DFT results

1. MnLuCsSe3 (Cmcm): r²SCAN+rVV10 shifted to the HSE06 gap refractive index at long wavelengths 2.28, electronic permittivity 5.21, refractive index at 589 nm 2.42, birefringence at long wavelengths 0.173, birefringence at 589 nm 0.246, Abbe number 12
2. LaSr3 (P6_3/mmc): DFT (r2SCAN) electrons per atom (filled shells, La 5d) 2.7, band centre from the Fermi level (filled shells, La 5d) -0.61 eV, electrons per atom (filled shells, La 4f) 0.1, band centre from the Fermi level (filled shells, La 4f) -0.59 eV
3. thallium nickelate (TlNiO3) (Pnma), (010) face, TlO-terminated, with O beneath: DFT (r2SCAN) work function 4.49 eV
4. Li2FeCO7P (P-1): r²SCAN+U nearest neighbours (C–O) 1.25 Å, nearest neighbours (P–O) 1.53 Å, nearest neighbours (Li–O) 1.92 Å, nearest neighbours (Fe–O) 1.97 Å
5. ordered YTe0.75Se1.25 (Fmm2): DFT (PBEsol) bulk modulus 75 GPa
6. In3Cu2Sr3 (C2/m): DFT (r2SCAN) volume 28.1 Å³ per atom
7. antiperovskite InSc3C: DFT (PBEsol) density of states within about 0.4 eV of the Fermi level 0.330 states/eV per atom
8. Ca4As2HBr (R-3m), R-3m chemical order, 20% hetero-pairs: DFT (PBEsol) volume 25.1 Å³ per atom
9. ZnCuYP2 (P3m1), at T = 600 K: DFT (r2SCAN) median speed (heat carriers along the best direction) 2.1 km/s, median lifetime (heat carriers along the best direction) 5.6 ps
10. Zr3PSe3 (P2_1/m): DFT (r2SCAN) calculated band gap 0.00 eV
11. ordered Sc0.25In0.25Al0.5N (P3m1), uniaxial [0001] strain of -1%: PET-OMat-S (machine-learned potential) volume 12.9 Å³ per atom
12. SrCuGaN (P4/nmm), (100) surface, 11.2 Å film: DFT (r2SCAN) surface energy 1.01 J/m²
13. BiSiSe3 (R-3), Cl_Se center, in the growth environment that most promotes this defect: r²SCAN+rVV10 with HSE06 band edges formation energy with Fermi level at valence band top (charge +1) 0.16 eV, formation energy with Fermi level at valence band top (charge -1) 1.64 eV
14. BiMn2O2(AsO4) (Pnma): hybrid DFT (HSE06) sizes of the largest moments within atomic spheres (Mn) 4.19 μB
15. Y2Zr3Ir2 (C2/m): DFT (r2SCAN) interband ε2 (0.5 eV) 78, interband ε2 (0.75 eV) 49, interband ε2 (1 eV) 38, interband ε2 (1.25 eV) 31, interband ε2 (1.5 eV) 24, interband ε2 (2 eV) 19
16. Ti5Mn3O16 (Cm): r²SCAN+U shifted to the HSE06 gap refractive index at 589 nm (at 6° from c) 2.37, refractive index at 589 nm (nearly perpendicular to the bc plane) 2.52, refractive index at 589 nm (along b) 2.53
17. AlCuCOCl4 (P-1), uniaxial [100] strain of +1%: rVV10 volume 23.0 Å³ per atom; vs expt.: unstrained AlCuCOCl4 (P-1): volume = 24.41 Å³/atom (298 K, diffraction)
18. Co4MnTi (F-43m): DFT (r2SCAN) log moment slope with log volume 0.89, hydrostatic bulk modulus 171 GPa
19. LaBi6O20P4 (P-1): DFT (r2SCAN) bulk over shear modulus 1.79, longitudinal sound speed 4.20 km/s, transverse sound speed 2.38 km/s, mean sound speed 2.64 km/s, Debye temperature 327 K, minimum lattice thermal conductivity 0.86 W/(m K)
20. ZnSr2BaO4(100) slab (Cmcm), ZnSr2BaO4-terminated, with ZnSr2BaO4 beneath, from the bulk band edges: hybrid DFT (HSE06) surface electron affinity 0.26 eV
21. PtNiMn2N (P4/mmm): DFT (r2SCAN) mean Bader basin volume (Mn) 9.4 Å³, mean Bader basin volume (Ni) 10.3 Å³, mean Bader basin volume (Pt) 21.2 Å³, mean Bader basin volume (N) 8.8 Å³
22. Cs4Rb2PAs (P-6m2): PET-OMAD-S (machine-learned potential) lowest optical phonon at the zone centre (negative if imaginary) 34.58 cm⁻¹
23. V2HfNa3Se6 (C2/m): DFT (r2SCAN) largest spin moment within a sphere 2.15 μB
24. Sc8As3P3S (R-3m): DFT (r2SCAN) mean interband ε2 from 800 to 2500 nm 19
25. c-boron monoarsenide, uniaxial [001] strain of -3%: r²SCAN+D3(BJ)-ATM energy relative to the unstrained cell 10.21 meV/atom, uniaxial stress, positive in tension -7.944 GPa
26. Tc2CoKO8 (P-3): r²SCAN+U quadrupole coupling size (Co) 87.8 MHz, highest NQR line (Co) 18.8 MHz, field gradient Vzz (Tc) 4.01 ×10²¹ V/m², field gradient's asymmetry (Tc) 0.00, quadrupole coupling size (Tc) 12.5 MHz, highest NQR line (Tc) 2.09 MHz
27. WHf (Fd-3m): DFT (PBEsol) density of states within about 0.2 eV of the Fermi level 1.120 states/eV per atom, mean Fermi velocity 5.469 10⁵ m/s
28. Ti7AlLa4Ba4O21N3 (P1), gap: HSE06, wavelength: 193, period: 100, width: 27, height: 150: r²SCAN with the gap of HSE06, with independent particles film's refractive index n at 193 nm 2.20, film's extinction coefficient k at 193 nm 1.13
29. Sn6Cu3Ni2Co (R-3): r²SCAN+rVV10 formation energy -0.08 eV per atom
30. Mg2Pt4AlSi3 (P-4m2): DFT (r2SCAN) plasma frequency 4.70 eV, rms Fermi velocity 5.55 ×10⁵ m/s, resistivity times mean free path 13.4 ×10⁻¹⁶ Ω m², lowest plasma frequency 4.34 eV, highest plasma frequency 4.86 eV, resistivity times mean free path along best axis 12.6 ×10⁻¹⁶ Ω m²
31. KMnPO4 (P-1): r²SCAN+U electrons per atom (filled shells, K 3p) 6.0, band centre from the valence band top (filled shells, K 3p) -12.30 eV, electrons per atom (filled shells, Mn 3d) 5.2, band centre from the valence band top (filled shells, Mn 3d) -2.04 eV, electrons per atom (filled shells, P 3p) 1.1, band centre from the valence band top (filled shells, P 3p) -5.83 eV
32. SnGaAgO2 (P-3): r²SCAN+rVV10 volume 14.7 Å³ per atom